{"compound": "ordered In0.25Ga0.25Al0.5N", "space_group": "Cm, monoclinic", "system": "uniaxially strained by +4.5% along [001]", "method": "PBE+D4", "strain energy Es [meV/atom]": 18.94, "σ_uniaxial (tensile > 0) [GPa]": 11.23}
{"compound": "Rb2SbCl6", "space_group": "P4/mmm, tetragonal", "method": "HSE06", "calculated minimum direct energy gap [eV]": 0.53}
{"compound": "Ca3PCl3", "space_group": "Pm-3m", "system": "-1.5% biaxial strain in the (001) plane", "method": "LDA", "mean atomic volume [Å3/atom]": 24.0, "expt.": "unstrained Ca3PCl3 (Pm-3m): volume 26.22 Å³/atom (diffraction)"}
{"compound": "CuPbSeF", "space_group": "P4/nmm, tetragonal", "method": "an optimally tuned hybrid (PBE-based)", "tuned amount of Fock exchange in the short range [%]": 24.2, "spread of the WF selected for tuning [Å²]": 4.11}
{"compound": "Zn2SeCl2", "space_group": "I-4m2, tetragonal", "method": "r2SCAN+D4", "minimum splitting between the top two valence bands near the VBM [eV]": 0.00, "hole effective mass in the lightest direction [m₀]": 0.50, "splitting between the top two valence bands at the VBM [eV]": 0.00, "average in-plane me* [m₀]": 0.23}
{"compound": "TaSiC2", "space_group": "P-4m2, tetragonal", "method": "AM05", "remark": "doubtful: it includes the strain energy of another functional's geometry", "E_form [eV atom⁻¹]": 0.23}
{"compound": "UB2", "space_group": "P6/mmm", "method": "r²SCAN", "remark": "the magnetic order is undecided", "largest local moment [μ_B]": 1.02, "magnetic polarization J [T]": 0.42, "Fermi-level spin polarization magnitude [%]": 20, "min(E_non-FM) − EFM [meV per magnetic atom]": 2.4}
{"compound": "SiSeS", "space_group": "Ima2, orthorhombic", "method": "a calculation of effective masses (r2SCAN on HSE06's structure, without spin-orbit coupling)", "minimum directional electron effective mass [m₀]": 0.75, "heaviest principal electron mass [m₀]": 1.55, "m*_DOS,e [m₀]": 1.79, "splitting between the lowest and next conduction bands at the conduction band minimum [eV]": 0.84, "minimum energy separation to the next conduction band for states near the CBM [eV]": 0.40, "average hole effective mass [m₀]": 2.44}
{"compound": "Li2Te", "space_group": "P4/nmm", "method": "PBE", "mean atomic volume [Å3/atom]": 21.5, "expt.": "Li2Te (Fm-3m): volume 22.93 Å³/atom (diffraction)"}
{"compound": "intermetallic Zr2Re3Os", "space_group": "P63/mmc, hexagonal", "method": "PBE", "shear modulus μ [GPa]": 72, "E [GPa]": 197}
{"compound": "BeLi4TeBr4", "space_group": "P3m1, trigonal", "method": "HSE06", "calculated minimum direct energy gap [eV]": 3.86}
{"compound": "ordered Si0.5Ge0.5", "space_group": "P-3m1, trigonal", "system": "+3% isotropic strain within the (0001) plane", "method": "r²SCAN", "strain energy Es [meV/atom]": 24.00, "average in-plane stress (tensile positive) [GPa]": 5.708}
{"compound": "Sr2ZnF6", "space_group": "R-3", "method": "r²SCAN", "density ρ [g cm⁻³]": 4.64, "energy of cohesion [eV atom⁻¹]": 4.73}
{"compound": "KMnGa2As", "space_group": "P4/nmm", "method": "r²SCAN", "mean atomic volume [Å3/atom]": 21.5}
{"compound": "bismuth tin telluride Bi2SnTe4", "space_group": "R-3m, rhombohedral", "method": "HSE06", "magnetic moment [μ_B/atom]": 0.00}
{"compound": "scandium iron cobalt boride ScFe2Co2B4", "space_group": "P42mc, tetragonal", "method": "PBE", "density ρ [g cm⁻³]": 6.30, "formation energy with respect to competing phases [meV/atom]": 24, "energy of cohesion [eV atom⁻¹]": 5.93, "Fermi-level density of states [per eV per atom]": 0.51}
{"compound": "gallium aluminum oxide GaAlO3", "space_group": "R-3, rhombohedral", "system": "neutral Al_{Ga}, cell size N_atoms = 40", "method": "HSE06", "calculated largest energy gap near the Fermi level [eV]": 6.052, "calculated energy of the lowest unoccupied state relative to the highest occupied state [eV]": 6.052, "expt.": "GaAlO3 (alloy, R-3c): band gap 6.45 eV (film, XPS energy-loss onset)"}
{"compound": "vanadium phosphide V5P3", "space_group": "P63/mcm, hexagonal", "method": "PBEsol, at 300 K with vibrations", "finite-temperature volume V at 300 K (DFT-PBEsol, vibrations included) [Å3/atom]": 12.24}
{"compound": "AlMoB MAB phase", "system": "wavelength: 250, thickness: 10", "method": "PBEsol", "plasma energy (minimum over polarisation directions) [eV]": 1.83, "intermediate-to-maximum principal plasma frequency ratio": 0.72, "reflectance (250 nm) [%]": 57, "Q_LSP (−ε′/ε″) at 250 nm": 0.22, "color coordinate L*": 75, "red–green coordinate a*": -2}
{"compound": "scandium aluminum telluride ScAlTe", "space_group": "P4/nmm, tetragonal", "method": "r2SCAN+rVV10", "solar absorption efficiency of a flat surface [%]": 48, "Q_LSP (−ε′/ε″) at 800 nm": 0.00}
{"compound": "SbIn", "space_group": "Pm-3m, cubic", "system": "cell parameters taken from RhIn", "method": "PBEsol", "electron-phonon coupling strength λ": 0.423, "300 K electron mean free path [nm]": 19.95}
{"compound": "sodium copper iron sulfide NaCuFe2S4", "space_group": "Cm, monoclinic", "method": "r2SCAN+rVV10", "E_form [eV atom⁻¹]": -0.65}
{"compound": "intermetallic TiNb2Mo", "space_group": "F-43m, cubic", "method": "r²SCAN", "density ρ [g cm⁻³]": 8.09, "formation energy with respect to competing phases [meV/atom]": 76, "energy of cohesion [eV atom⁻¹]": 5.79, "Fermi-level density of states [per eV per atom]": 1.44}
{"compound": "Li2SiN2", "space_group": "I-42d", "method": "r²SCAN", "formation energy with respect to competing phases [meV/atom]": -51}
{"compound": "Cu2Tl2SiSe4", "space_group": "Ibam, orthorhombic", "method": "r2SCAN+rVV10", "magnetic moment [μ_B/atom]": 0.00}
{"compound": "barium gallium tin hydride BaGaSnH", "space_group": "P3m1, trigonal", "system": "cell parameters taken from SrGaSnH", "method": "PBEsol", "lowest optical phonon frequency at Γ (imaginary shown as negative) [cm-1]": 111.3}
{"compound": "nickel vanadium sulfide Ni3V2S6", "space_group": "R-3, rhombohedral", "method": "r²SCAN", "largest local moment [μ_B]": 1.53, "magnetic polarization J [T]": 0.14}
{"compound": "intermetallic AgAl3", "space_group": "P63/mmc, hexagonal", "method": "PBEsol", "mean atomic volume [Å3/atom]": 17.8}
{"compound": "molybdenum ferrite (Fe2MoO4)", "space_group": "Imma, orthorhombic", "method": "r2SCAN+U", "E_form [eV atom⁻¹]": -1.67}
{"compound": "WPo3O9", "space_group": "P-3, trigonal", "method": "r2SCAN+rVV10", "density ρ [g cm⁻³]": 9.04, "formation energy with respect to competing phases [meV/atom]": 85, "energy of cohesion [eV atom⁻¹]": 4.62}
{"compound": "hafnium niobium carbide HfNbC", "space_group": "R3m, rhombohedral", "method": "PET-MAD-S 1.6 (machine-learned potential)", "c11 [GPa]": 292.7, "c12 [GPa]": 97.68, "c13 [GPa]": 90.64, "c33 [GPa]": 290.0, "c44 [GPa]": -25.88}
{"compound": "sodium tin antimonide NaSn2Sb2", "space_group": "R-3m, rhombohedral", "method": "PBEsol", "ω_log [meV]": 6.1, "λL (clean limit) [nm]": 84, "intrinsic coherence length ξ0 [nm]": 159, "superconducting gap variation over the Fermi surface [%]": 33, "λ × mean-squared phonon energy [meV²]": 68}